Within r²SCAN, the (013) surface of Pd2Ga (Pnma) is found to have a work function of 4.73 eV. The (001) surface of IrN2 (P21/c) (9.3 Å film) was studied in r²SCAN, where its work function equals 5.09 eV. Ca5Ga2Sb6(110) surface (Pbam, orthorhombic) (terminated by Ga over Sb) was studied in r2SCAN+rVV10, where its work function equals 4.76 eV. RhIrSe3(010) surface (Pca21, orthorhombic) was studied in r2SCAN+rVV10, where its work function equals 4.88 eV. The (100) surface of Sc5SnTe5 (C2/m) (18.4 Å film) was studied in vdW-DF-C09, where its work function equals 3.68 eV. Within r²SCAN, KTl(10-10) surface (P63/mmc, hexagonal) (13.9 Å film) (remark: doubtful) is found to have a work function of 2.37 eV. Within r²SCAN, L12 Cu3Zn(111) surface is found to have a work function of 4.86 eV. VPd2(013) surface (Immm, orthorhombic) was studied in r²SCAN, where its work function equals 4.57 eV. Sc2NiIrAl4(001) surface (Amm2, orthorhombic) (terminated by Sc over 2 Al) was studied in r²SCAN, where its work function equals 3.10 eV. The (001) surface of MnFe (Imma) was studied in r²SCAN, where its work function equals 4.12 eV. Within r²SCAN, SrIrZn(112) surface (Cmcm, orthorhombic) is found to have a work function of 2.64 eV. Fe2Co3Ni4(001) surface (C2/m, monoclinic) (10.5 Å film) was studied in HSE06, where its work function equals 4.26 eV. C11b Ti2Pd(103) surface (terminated by Ti2Pd over Ti2Pd) was studied in r²SCAN, where its work function equals 4.18 eV. Within r²SCAN, the (10-10) surface of MoSn2 (P6222) (ending in Sn over 2 Sn) is found to have a work function of 4.40 eV. Within r²SCAN, LaCF(100) surface (C2/m, monoclinic) (terminated by F over La) is found to have a work function of 2.35 eV. Within HSEsol, the (100) surface of Sc4SiSe3 (I4/mmm) (13.5 Å film) is found to have a work function of 3.20 eV. Within r²SCAN, Hf6MnOs5(123) surface (Immm, orthorhombic) (no spin) is found to have a work function of 4.55 eV. Within PBEsol, a film with its surfaces parallel to the (0001) planes of Ag4Cu (about 11 Å thick ({111} on the underlying cubic axes), with Pd for the outermost Ag) is found to have a work function of 5.37 eV. VMo(110) surface (Fd-3m, cubic) (12.9 Å film) was studied in HSE06, where its work function equals 4.72 eV. Within r²SCAN, YNiIn(0001) surface (P-62m, hexagonal) (terminated by Ni2In3 over Y3Ni) is found to have a work function of 4.06 eV. Within r²SCAN, fcc lanthanum(311) surface is found to have a work function of 2.93 eV. When La (phase not stated) is measured, the work function is 3.3 eV (thermionic). The (30-31) surface of kagome FeSn (P6/mmm) was studied in r²SCAN, where its work function equals 4.29 eV. In experiments on FeSn (hexagonal kagome (alternating Fe3Sn and Sn2 layers), P6/mmm), the work function is 4.1 eV (film, (0001) face, secondary electron cut-off photoemission). SmCuSn(10-12) surface (P63mc, hexagonal) (terminated by Sn over Cu and 2 Sm) was studied in r²SCAN, where its work function equals 3.92 eV. Within r²SCAN, nickel(10-11) surface (P63/mmc, hexagonal) (terminated by a half layer of Ni over Ni and Ni) is found to have a work function of 4.72 eV. In the lab, Ni (phase not stated) shows a work function of 5.15 eV (clean surface in vacuum).